SrPdZnGa$_{2}$ (No. 119)
functional: DFT (PBEsol)
compression modulus: 70 GPa

Ba$_{2}$LaFe$_{2}$O$_{7}$ (No. 139)
functional: r2SCAN+U
remark: metallic, and in good metals electrons carry most of the heat
B/G ratio: 2.04
longitudinal acoustic velocity: 5.82 km s⁻¹
shear-wave speed c$_{s}$: 3.17 km s⁻¹
average sound speed v$_{avg}$: 3.54 km s⁻¹
Θ$_{D}$: 440 K
κ$_{min}$: 1.2 W m⁻¹ K⁻¹

PuBrCl (No. 156)
functional: r2SCAN+rVV10
mean interband ε″ (800–2500 nm): 12

Sr$_{2}$LaInTe$_{4}$ (No. 10)
functional: r2SCAN+rVV10
mean atomic volume: 36.5 Å³ per atom

zinc-blende cobalt(II) oxide
functional: r2SCAN meta-GGA
remark: without scattering by spins
κ$_{L}$ along a at 300 K (BTE, r2SCAN): 45.74 W m⁻¹ K⁻¹
b-axis lattice thermal conductivity at 300 K from the Boltzmann transport equation with r2SCAN: 45.74 W m⁻¹ K⁻¹
c-axis lattice thermal conductivity at 300 K from the Boltzmann transport equation with r2SCAN: 45.74 W m⁻¹ K⁻¹
r2SCAN-BTE orientationally averaged lattice thermal conductivity at 300 K in the isotopically pure limit: 45.77 W m⁻¹ K⁻¹
r2SCAN-BTE phonon thermal conductivity at 300 K, maximised over all directions: 45.74 W m⁻¹ K⁻¹

Hf5Ru4In (P4/mmm)
functional: r2SCAN meta-GGA
EFG V$_{zz}$ (In): -6.96 ×10²¹ V/m²
In quadrupolar asymmetry parameter η$_{Q}$: 0.00
In NQCC (absolute value): 130 MHz
highest In NQR frequency: 21.7 MHz

K$_{2}$CdPb (No. 63)
functional: r2SCAN + spin-orbit coupling
remark: The undoped crystal's own electrons and holes change the coefficient by 10 μV/K or more up to 10¹⁸ per cm³ at 300 K, up to 10²⁰ at 600 K and up to 10²⁰ at 900 K, and the second set's often at heavier doping and lower temperature too. Those values, of which some even have their sign reversed, hang on the gap, and on giving electrons and holes the same relaxation time. r2SCAN usually makes a gap too narrow. HSE06 gives these bands a gap of 0.36 eV
Seebeck coefficient S of the undoped material at 300 K: -53 μV/K
Seebeck coefficient S of the undoped material at 600 K: -87 μV/K
Seebeck coefficient S of the undoped material at 900 K: -96 μV/K

ReI3 (P21/m), Se on I's site, site 2e at 0.46 0.25 0.56, in equilibrium with the phases into which the crystal would decompose
functional: r2SCAN+rVV10 with HSE06 band edges
defect formation energy at mid-gap: 1.78 eV

zinc aluminum selenide (No. 121)
functional: HISS
computed band-gap energy: 3.62 eV
experiment: ZnAl2Se4 (phase not stated): band gap 3.68 eV (single crystal, 10 K, direct, A exciton series limit, E||c, excitonic reflection spectra)

La$_{5}$PtTe$_{2}$ (No. 55)
functional: r2SCAN+rVV10
average QTAIM charge of La: 1.09 e
average QTAIM charge of Pt: -2.34 e
average QTAIM charge of Te: -1.56 e

yttrium(III) selenide (No. 70), mobile electrons
functional: r2SCAN + spin-orbit coupling
peak τ-scaled power factor σS²/τ at 300 K: 11 ×10¹⁰ W/(m K² s)
peak τ-scaled power factor σS²/τ at 600 K: 28 ×10¹⁰ W/(m K² s)
peak τ-scaled power factor σS²/τ at 900 K: 45 ×10¹⁰ W/(m K² s)

AgAuP3 (C2/m)
functional: r2SCAN meta-GGA
remark: By 300 K the gap moves by over half of itself, which is too much for a theory of second order
lattice dilation term of the bandgap temperature coefficient at 300 K: 0.15 meV/K
lattice expansion contribution to the zero-point renormalization of the band gap: 26 meV
band gap shift at 300 K due to zero-point and thermal lattice expansion: 57 meV

Ir$_{2}$Si (No. 62)
functional: PBEsol + spin-orbit coupling
unscreened plasma frequency: 2.7 eV
Fermi velocity v$_{F}$ (rms): 0.28 ×10⁶ m/s
electronic density of states N(E$_{F}$) for both spin directions: 0.48 per eV per atom
electron-phonon coupling parameter λ$_{ep}$: 0.43
λ$_{tr}$: 0.42
phonon energy ħω where cumulative λ$_{tr}$(ω) reaches λ$_{tr}$/2: 14 meV

Cd4Bi2O (I4/mmm)
functional: r2SCAN meta-GGA
formation energy per atom: -0.20 eV/atom

NiAs-type cobalt(II) selenide (0001), top layer half a layer of Se, then Co
functional: r2SCAN meta-GGA
isotropic part of the surface stress tensor (positive for tension): 0.8 N/m

PbHf$_{0.75}$Ti$_{0.25}$O$_{3}$/PbSnO$_{3}$ interface, strained to KTaO$_{3}$ (001)
functional: a dielectric-dependent hybrid + spin-orbit coupling
band offset VBM(PbHf$_{0.75}$Ti$_{0.25}$O$_{3}$) − VBM(PbSnO$_{3}$): 0.456 eV
computed band gap E$_{g}$ of PbHf$_{0.75}$Ti$_{0.25}$O$_{3}$: 2.984 eV
computed band gap E$_{g}$ of PbSnO$_{3}$: 3.183 eV

L21 Ni$_{2}$CuSn, -1% biaxial strain in the (111) plane
functional: r2SCAN meta-GGA
cell length a: 5.892 Å
mass per unit volume: 9.734 g/cm³
mean NN distance: 2.539 Å
shortest center-to-vertex distance in the Sn coordination polyhedron: 2.545 Å
longest Sn–neighbour distance in the first coordination sphere: 2.570 Å
strain perpendicular to the (111) plane: 0.759 %
experiment: unstrained Ni2CuSn (Fm-3m): a = 5.932 Å (diffraction)

Ta4AlC3 (P63/mmc)
functional: HISS
DOS near E$_{F}$ (about ±0.4 eV): 0.269 states/eV per atom

Cs$_{2}$SnTe$_{3}$ (No. 14)
functional: r2SCAN+rVV10
net spin moment: 0.00 Bohr magnetons per atom

BaTiO$_{3}$/LaScO$_{3}$ interface, strained to LaScO$_{3}$ (001)
functional: a dielectric-dependent hybrid + spin-orbit coupling
band offset VBM(BaTiO$_{3}$) − VBM(LaScO$_{3}$): 0.345 eV
computed band gap E$_{g}$ of BaTiO$_{3}$: 3.10 eV
computed band gap E$_{g}$ of LaScO$_{3}$: 6.17 eV

SrGa$_{2}$(P$_{2}$O$_{7}$)$_{2}$ (No. 2)
functional: r2SCAN meta-GGA
second-order elastic constant C$_{44}$: 58.6 GPa
second-order elastic constant C$_{55}$: 58.6 GPa
second-order elastic constant C$_{66}$: 37.2 GPa
second-order elastic constant C$_{14}$: 3.8 GPa
second-order elastic constant C$_{15}$: -15.0 GPa
second-order elastic constant C$_{16}$: 19.2 GPa

Sr$_{3}$Ir (No. 63)
functional: r2SCAN+rVV10
partial DOS of Sr 4d states at E$_{F}$ per eV and Sr atom: 0.48
partial DOS of Ir 5d states at E$_{F}$ per eV and Ir atom: 0.28

K-dawsonite (potassium aluminum carbonate hydroxide), mobile electrons
functional: HSE06 + spin-orbit coupling
Seebeck coefficient at 600 K and a carrier concentration of 1e+18 cm⁻³: -521 μV/K
Seebeck coefficient at 600 K and a carrier concentration of 1e+19 cm⁻³: -325 μV/K
Seebeck coefficient at 600 K and a carrier concentration of 1e+20 cm⁻³: -149 μV/K
Seebeck coefficient at 600 K and a carrier concentration of 1e+21 cm⁻³: -59 μV/K

FeBr$_{2}$Cl (No. 44)
functional: r2SCAN+U+rVV10
conduction-band effective mass: 16.00 mₑ

TaZn2Si (P4/mmm)
functional: PET-OMat-S (machine-learned potential)
mean atomic volume: 15.0 Å³ per atom

Y$_{2}$RhSb (No. 11)
functional: r2SCAN meta-GGA
ω$_{p}$: 1.80 eV
rms band velocity at the Fermi level: 3.87 ×10⁵ m/s
bulk resistivity × electron mean free path: 62.7 ×10⁻¹⁶ Ω m²
lowest plasma frequency ω$_{p}$: 1.11 eV
ħω_p (max): 2.28 eV
ρ × λ (best axis): 42.7 ×10⁻¹⁶ Ω m²

NbMo2Ge6 (C222)
functional: r2SCAN meta-GGA
Mo NQCC (absolute value): 0.552 MHz
highest Mo NQR frequency: 0.150 MHz

W2IrPt (P4/mmm)
functional: DFT (PBEsol)
elastic constant C$_{13}$: 224.1 GPa
elastic constant C$_{33}$: 594.8 GPa
elastic constant C$_{44}$: 233.5 GPa
Poisson's ratio (Voigt–Reuss–Hill average): 0.261
polycrystalline longitudinal sound velocity: 5.403 km s⁻¹
v$_{t}$ (polycrystal): 3.074 km s⁻¹

beryllium telluride (No. 129)
functional: r2SCAN+D3(BJ)
mass per unit volume: 4.792 g/cm³
mean NN distance: 2.476 Å
cell length a: 3.901 Å
unit-cell parameter c: 6.222 Å
average nearest-neighbor distance at the 4-coordinate Te site: 2.476 Å
experiment: BeTe (zincblende, F-43m): density 5.09 g/cm³ (calculated density)

fluorite ceria
functional: PBE+D3
polycrystalline shear modulus G: 74.7 GPa
isotropic Young's modulus: 197 GPa
Poisson's ratio of a randomly oriented polycrystal: 0.319
elastic constant C$_{11}$: 342 GPa
elastic constant C$_{12}$: 100 GPa
elastic constant C$_{13}$: 100 GPa
experiment: shear modulus 82.7 GPa (cubic fluorite, ceramic, ultrasonic shear sound speed and XRD density), Young's modulus 249 GPa (fluorite, polycrystal, 298 K), Poisson's ratio 0.3 (fluorite), C11 403 GPa (Brillouin scattering), C12 105 GPa (Brillouin scattering)

Ag4TeSe (Amm2)
functional: r2SCAN meta-GGA
formation energy per atom: -0.09 eV/atom

C7H8Cl3N4ORe (P-1)
functional: r2SCAN+rVV10
density-of-states mass of conduction electrons: 7.8 mₑ
conduction band effective density of states N$_{c}$ at 300 K: 5.4e+20 cm⁻³
gap to the next-higher conduction band: 0.00 eV
effective hole mass: 11 mₑ
hole density-of-states effective mass: 13 mₑ
effective density of states in the valence band at 300 K: 1.2e+21 cm⁻³